First-principles data

Compound, Space group, Case, observed, Method, Remark, Result
H2HfMoO6, "R-3, rhombohedral", -, -, PET-MAD-S 1.6 (machine-learned potential), -, volume per atom 9 Å³ per atom
BiSb3Se3Te3, "Cm, monoclinic", "2D form, 1L", -, MACE-MPA-0+D3(BJ) (machine-learned potential), -, cleaving energy 0.5 J m⁻²
indium gallium nitride In2GaN3, "P-3m1, trigonal", -, -, DFT-HSE06, -, "calculated direct gap E_g,dir 1.485 eV"
vanadium oxide VO2, "Pmn2_1, orthorhombic", -, -, r2SCAN+U, -, "max. atomic moment 0.82 μB; μ_0M 0.39 T; lowest energy among non-FM spin configurations, referenced to FM 4 meV per magnetic atom"
Ti4In2ON, "P-3m1, trigonal", -, -, DFT-PBEsol, -, phonon-limited temperature coefficient of resistivity α (300 K) 0.40 % per K
beta-Si3N4, "P6_3/m, hexagonal", starting from the P63/m structure, volume 10.42 Å³/atom (diffraction), DFT-r2SCAN, -, volume per atom 10 Å³ per atom
NaMo2SbO8, C2, -, -, DFT-r2SCAN, -, formation energy -2.0 eV per atom
potassium gold telluride KAuTe2, "P4/mbm, tetragonal", -, -, DD-r2SCANH with spin-orbit coupling, -, minimum direct energy gap less the fundamental gap with the dielectric-dependent hybrid DD-r²SCANH 0.31 eV
tungsten cobalt platinum phosphide W2CoPtP2, "Pmn2_1, orthorhombic", -, -, DFT-PBEsol, -, density of states within about 0.4 eV of the Fermi energy 0.604 states/eV per atom
Ti4AlSiC2, P-6m2, -, -, DFT-r2SCAN, -, decomposition energy (negative if stable) 34 meV atom⁻¹; N(E_F) 0.37 per eV per atom
monoclinic CuF2, P21/c, -, -, "a learned potential, on slabs that it relaxed and DFT didn't", -, "mean surface energy γ of the equilibrium morphology (slabs relaxed by ML force field, not by DFT) 0.52 J m⁻²; fractional contribution of the dominant facet family to the Wulff surface area, using MLFF-relaxed rather than DFT-relaxed slabs 41 %; Wulff shape flatness (MLIP-relaxed slabs, no DFT relaxation) 1.82; Wulff shape elongation (MLIP-relaxed slabs, no DFT relaxation) 1.05; Wulff shape sphericity (MLIP-relaxed slabs, no DFT relaxation) 0.84"
MoAg2 intermetallic, "Immm, orthorhombic", -, -, EAM (force field), -, shear modulus (VRH average) 33.52 GPa; polycrystalline Young's modulus (Hill) 91.91 GPa; isotropic Poisson ratio (VRH) 0.371; polycrystalline longitudinal sound velocity 4.050 km s⁻¹; isotropic aggregate V_S 1.834 km s⁻¹; elastic-constant Debye temperature T_D 238.0 K
ZrBrCl, C2/m, -, -, DFT-r2SCAN, or more, heaviest principal electron mass 50 mₑ
sodium nickel sulfide Na2Ni3S4, "Fmmm, orthorhombic", -, -, DFT-r2SCAN, -, density ρ 3.58 g/cm^3; decomposition energy (negative if stable) 9 meV atom⁻¹; cohesive energy per atom 3.85 eV per atom
lithium antimonide Li3Sb, "Fm-3m, cubic", sheared by +1.8% between the [001] and [110] axes, -, DFT-r2SCAN, -, hole effective mass (harmonic mean over directions) 0.298 mₑ; E_strained − E_unstrained 0.964 meV atom⁻¹; shear stress τ 0.954 GPa
Mo3Ni intermetallic, "Pm-3m, cubic", -, -, vdW-DF2, -, volume per atom 16 Å³ per atom
Zr2Ga3 intermetallic, "Fdd2, orthorhombic", -, -, DFT-r2SCAN, -, shear elastic modulus 75 GPa; E 186 GPa
NaAgI2, Pmn21, -, -, DFT-r2SCAN, -, maximum thickness-extensional electromechanical coupling k_t² 10.5 %; piezoelectric coefficient e_33 along the direction of its maximum 0.33 C/m²
PaNi2 intermetallic, "Fd-3m, cubic", -, -, DFT-r2SCAN, -, formation energy -0.3 eV per atom
AlBPSb, "P3m1, trigonal", -, -, DFT-r2SCAN, -, hole effective mass (harmonic mean over directions) 0.270 mₑ
WTeS, "P6_3mc, hexagonal", -, -, DFT-HSE06, -, calculated bandgap 1.1 eV
tetragonal WSi2, I4/mmm, under -3.6% of biaxial strain in the (001) plane, -, DFT (LDA), -, density of states within about 0.4 eV of the Fermi energy 0.149 states/eV per atom
FePSe, "P2_1/c, monoclinic", -, -, DFT-r2SCAN, -, calculated bandgap 1.2 eV
hafnium zirconium titanium silicide HfZrTi2Si4, "Pmmm, orthorhombic", under 12 GPa, -, DFT-r2SCAN, -, density of states within about 0.2 eV of the Fermi energy 0.455 states/eV per atom
AlB3O6, "C2/c, monoclinic", -, -, r2SCAN+rVV10, -, density ρ 2.87 g/cm^3; decomposition energy (negative if stable) 59 meV atom⁻¹; cohesive energy per atom 6.71 eV per atom
AgHfF5, I-4, -, -, DFT-PBEsol, -, volume per atom 19 Å³ per atom
Ti3VAlSiC2, "P3m1, trigonal", -, -, DFT-r2SCAN, -, B_0 170 GPa
YMgSn intermetallic, "Pnma, orthorhombic", -, -, DFT-r2SCAN, -, volume per atom 25 Å³ per atom
CaMoTeO6, "P-42_1m, tetragonal", compare: mixture, -, RPBE, -, GGA-RPBE atomic volume 17.49 Å³ per atom; E_form (GGA-RPBE) -1.868 eV per atom
Heusler Fe2TiSn, "Fm-3m, cubic", -, volume 14.01 Å³/atom (diffraction), DFT-r2SCAN, -, volume per atom 14 Å³ per atom
TbW2Si2C, "P4/mmm, tetragonal", -, -, DFT-r2SCAN, -, density ρ 10.56 g/cm^3; decomposition energy (negative if stable) 74 meV atom⁻¹; N(E_F) 0.36 per eV per atom
Au, -, -, -, vdW-DF-cx, -, density of states within about 0.2 eV of the Fermi energy 0.278 states/eV per atom; mean carrier speed at the Fermi energy 13.80 10⁵ m/s